First-principles data

cubic Sn7Fe3 [Im-3m, cubic] | DFT (r2SCAN) | relative change in magnetic moment per unit volumetric strain, (dM/M)/(dV/V) 1.42 | bulk modulus of elasticity 59.5 GPa
TmMn6Sn6 [P6/mmm] | DFT (r2SCAN) (remark: 4f moments left out) | relative change in magnetic moment per unit volumetric strain, (dM/M)/(dV/V) 0.92 | bulk modulus of elasticity 63.8 GPa
monoclinic TiHfSc2As4 [P2/m, monoclinic] | DFT (r2SCAN) | relative change in magnetic moment per unit volumetric strain, (dM/M)/(dV/V) 4.81 | bulk modulus of elasticity 101 GPa
TiCoSi [Pnma] | DFT (r2SCAN) | relative change in magnetic moment per unit volumetric strain, (dM/M)/(dV/V) 2.99 | bulk modulus of elasticity 184 GPa
tetragonal Cu2RhNi [P4mm, tetragonal] | DFT (r2SCAN) | relative change in magnetic moment per unit volumetric strain, (dM/M)/(dV/V) 1.17 | bulk modulus of elasticity 192 GPa
trigonal Sn2GaBa3O9 [P-3m1, trigonal] | DFT (r2SCAN) | relative change in magnetic moment per unit volumetric strain, (dM/M)/(dV/V) 0.29 | bulk modulus of elasticity 151 GPa
hexagonal Ti3AsTe3 [P63/m, hexagonal] | r²SCAN+rVV10 | relative change in magnetic moment per unit volumetric strain, (dM/M)/(dV/V) 0.78 | bulk modulus of elasticity 52.2 GPa
tetragonal Zn2Pt3V [P4/mmm, tetragonal] | DFT (r2SCAN) | relative change in magnetic moment per unit volumetric strain, (dM/M)/(dV/V) 1.63 | bulk modulus of elasticity 201 GPa
MnB4 [Pnnm] | DFT (r2SCAN) | relative change in magnetic moment per unit volumetric strain, (dM/M)/(dV/V) 1.78 | bulk modulus of elasticity 273 GPa; vs measured: MnB4 (monoclinic, Peierls-distorted, P21/c): bulk modulus = 254 GPa (synchrotron powder X-ray diffraction in diamond anvil cell)
orthorhombic GaV5 [Cmmm, orthorhombic] | DFT (r2SCAN) | relative change in magnetic moment per unit volumetric strain, (dM/M)/(dV/V) 4.28 | bulk modulus of elasticity 144 GPa
VCo7 [Fm-3m] | DFT (r2SCAN) | relative change in magnetic moment per unit volumetric strain, (dM/M)/(dV/V) 0.96 | bulk modulus of elasticity 178 GPa
monoclinic Ga6NbSc5 [C2/m, monoclinic] | DFT (r2SCAN) | relative change in magnetic moment per unit volumetric strain, (dM/M)/(dV/V) 1.24 | bulk modulus of elasticity 90.1 GPa
cubic Mn4Cu3AgO12 [Im-3, cubic] | r²SCAN+U | relative change in magnetic moment per unit volumetric strain, (dM/M)/(dV/V) 0.72 | bulk modulus of elasticity 205 GPa
orthorhombic MnCr2C2 [Cmcm, orthorhombic] | DFT (r2SCAN) | relative change in magnetic moment per unit volumetric strain, (dM/M)/(dV/V) 2.77 | bulk modulus of elasticity 219 GPa
orthorhombic Pt2Mn [Cmcm, orthorhombic] | DFT (r2SCAN) | relative change in magnetic moment per unit volumetric strain, (dM/M)/(dV/V) 0.48 | bulk modulus of elasticity 201 GPa
orthorhombic Ga4IrCoSc2 [Amm2, orthorhombic] | DFT (r2SCAN) | relative change in magnetic moment per unit volumetric strain, (dM/M)/(dV/V) 5.94